Calculated properties

Sr3Ga3N5 (P-1), 300 K; r2SCAN; median mean free path Λ of thermal energy carriers 81 nm; median velocity of the phonons responsible for heat conduction 3.0 km/s; τ_median of heat-conducting phonons 20 ps
Sc4RuAl3 (P4/mmm); r2SCAN; calculated E_g 0.00 eV
Rb2TcBrCl5 (I4mm); r2SCAN+rVV10; EFG V_zz (Rb) -0.53 ×10²¹ V/m²; asymmetry parameter η of the Rb EFG tensor 0.14; unsigned quadrupole coupling constant (QCC) of Rb 1.70 MHz; max. NQR freq. (Rb) 0.853 MHz; EFG V_zz (Tc) 1.20 ×10²¹ V/m²; asymmetry parameter η of the Tc EFG tensor 0.00
TaP (tantalum phosphide) (I4_1md); r2SCAN + spin-orbit coupling (remark: The undoped crystal's own electrons and holes change the coefficient by 10 μV/K or more up to 10²⁰ per cm³ at 300 K, up to 10²⁰ at 600 K and up to 10²¹ at 900 K, and the second set's often at heavier doping and lower temperature too. Those values, of which some even have their sign reversed, hang on the overlap, and on giving electrons and holes the same relaxation time. r2SCAN can close a real gap. HSE06 gives these bands no gap); intrinsic Seebeck coefficient at 300 K with DOS scattering 35 uV/K; intrinsic Seebeck coefficient at 600 K with DOS scattering 31 uV/K; intrinsic Seebeck coefficient at 900 K with DOS scattering 25 uV/K
Sc12Co6Ag (Im-3); r2SCAN; μ_0M 0.035 T; spin polarization at the Fermi level 36 %
witherite (BaCO3) (Pnma); r2SCAN shifted to the HSE06 gap; direct absorption onset at α = 1 μm⁻¹ 7.22 eV; calculated absorption edge offset above E_g 0.94 eV; direct absorption onset at α = 10 μm⁻¹ 8.08 eV; coefficient of direct absorption for 589 nm light 0.00 per μm; theoretical maximum power conversion efficiency of a 0.5 μm thick solar cell from direct absorption 0.0 %
Mg3Cu2Zn2P4 (P-3m1); PBEsol; calculated E_g 0.00 eV
In2IrO6 (P4_2/mnm); HSE06; size of the largest magnetic moment inside any iridium atomic sphere 0.42 μ_B
paralstonite barium calcium carbonate, 300 K; r2SCAN; frequency at 50% cumulative lattice thermal conductivity for 100 nm grains 53 cm⁻¹; frequency at 90% cumulative lattice thermal conductivity for 100 nm grains 164 cm⁻¹
Ti4O5 (I4/m); r2SCAN+U shifted to the HSE06 gap; ordinary refractive index at 589 nm 3.80; refractive index n_c at 589 nm 3.44
A-type praseodymium(III) oxide (P-3m1); revTPSS; atomic volume 15.8 Å³ per atom [experiment: Pr2O3 (P321): volume 15.40 Å³/atom (diffraction)]
Ta5Ir4Au (P4/mmm); r2SCAN; product of resistivity and electron mean free path along the least favourable axis 13.3 ×10⁻¹⁶ Ω m²